* (10-10)-oriented wurtzite CdSe surface, 7.5 Å film: HSE06@PBE VBM depth below vacuum 6.3 eV [observed: CdSe (P63mc): surface ionisation energy 6.62 eV (photoemission)]
* HfZrS₂Se₂, two-dimensional structure: r2SCAN VBM depth below vacuum 6.3 eV
* Cu6TaNbS8 [P-4m2], (100) surface, ending in half a plane of Cu2S2 over CuTaS2, Cu2S2 and CuNbS2, from the bulk band edges: r2SCAN VBM depth below vacuum 5.0 eV
* Ba4ZrO6 [R-3c], (10-11) surface, ending in O over Ba, from the bulk band edges: HSE06 VBM depth below vacuum 4.0 eV